{"formula": "F-43m VFeSb(110) on F-43m SiGe(110)", "xc": "r²SCAN+rVV10", "work of separation W_sep [J m-2]": 3.41, "minimum interfacial distance [Å]": 2.21, "interface dipole potential [eV]": -0.19}
{"formula": "Ag2SnV3S6", "sg": "P-62m", "xc": "r²SCAN", "magnitude of the V spin magnetic moment with spin-orbit coupling [μ_B]": 0.50}
{"formula": "Ba3LaFe2O9", "sg": "P-3m1", "xc": "r²SCAN+U", "remark": "metallic, and in good metals electrons carry most of the heat", "ratio of bulk to shear moduli (K/G)": 1.88, "longitudinal elastic wave velocity (vl) [km/s]": 5.61, "transverse sound velocity [km/s]": 3.13, "average speed of sound [km/s]": 3.49, "Debye temperature [K]": 429, "amorphous limit of the lattice thermal conductivity [W m⁻¹ K⁻¹]": 1.1}
{"formula": "Bi4GeTe7", "sg": "P-3m1", "case": "cell and ions relaxed in r2SCAN+rVV10", "xc": "mBJ", "calculated Eg^dir [eV]": 0.87, "expt.": "band gap 0.21 eV (powder, temperature dependence of resistivity in the intrinsic region)"}
{"formula": "Sr6SnO8", "sg": "Fm-3m", "case": "electrons", "xc": "HSE06+SOC", "thermopower at 600 K for a doping level of 1e+18 cm⁻³ [μV K⁻¹]": -466, "thermopower at 600 K for a doping level of 1e+19 cm⁻³ [μV K⁻¹]": -271, "thermopower at 600 K for a doping level of 1e+20 cm⁻³ [μV K⁻¹]": -105}
{"formula": "ZrNi2P2", "sg": "I4/mmm", "xc": "r²SCAN+rVV10", "volume per atom [Å³ per atom]": 13}
{"formula": "P-4m2 HgCdTe2(001) [zincblende (100)] on P4/nmm SrHBr(001)", "xc": "r²SCAN+rVV10 with HSE06 band edges", "valence band offset ΔEv (positive if lower in SrHBr) [eV]": 1.86, "conduction band offset ΔEc (positive if lower in SrHBr) [eV]": -2.48}
{"formula": "Sb2SeS2", "sg": "Pnma", "case": "holes", "xc": "HSE06+SOC", "peak τ-scaled power factor σS²/τ at 300 K under the constraint abs(S) ≥ 100 μV K⁻¹ [×10¹⁰ W/(m K² s)]": 5.4, "peak τ-scaled power factor σS²/τ at 600 K under the constraint abs(S) ≥ 100 μV K⁻¹ [×10¹⁰ W/(m K² s)]": 26}
{"formula": "body-centered orthorhombic beryllium hydride", "xc": "vdW-DF3-opt2", "elastic stiffness constant C33 [GPa]": 92.9, "elastic stiffness constant C44 [GPa]": 33.7, "elastic stiffness constant C66 [GPa]": 24.3}
{"formula": "Ba6CuAu", "sg": "P-31c", "xc": "r²SCAN", "remark": "metallic, and in good metals electrons carry most of the heat", "ratio of bulk to shear moduli (K/G)": 1.63, "longitudinal elastic wave velocity (vl) [km/s]": 2.31, "transverse sound velocity [km/s]": 1.34, "average speed of sound [km/s]": 1.49, "Debye temperature [K]": 118, "amorphous limit of the lattice thermal conductivity [W m⁻¹ K⁻¹]": 0.20}
{"formula": "Ba26MgO27", "sg": "Fm-3m", "xc": "r²SCAN0", "volume per atom [Å³ per atom]": 21}
{"formula": "MnGa4", "sg": "Im-3m", "case": "+1% (111) biaxial strain", "xc": "PBEsol", "density of states within about 0.4 eV of the Fermi energy [states/eV per atom]": 0.411, "maximum zone-centre vibrational frequency of the computational cell [cm-1]": 351.2, "largest single-site spin moment (m_max) [μ_B]": 1.085, "E_strained − E_unstrained [meV/atom]": 2.238, "average in-plane stress (tensile positive) [GPa]": 2.122, "expt.": "unstrained MnGa4 (cubic PtHg4 type, Im-3m): ordered moment 0.8 μB (for Mn, 1.5 K, neutron powder diffraction)"}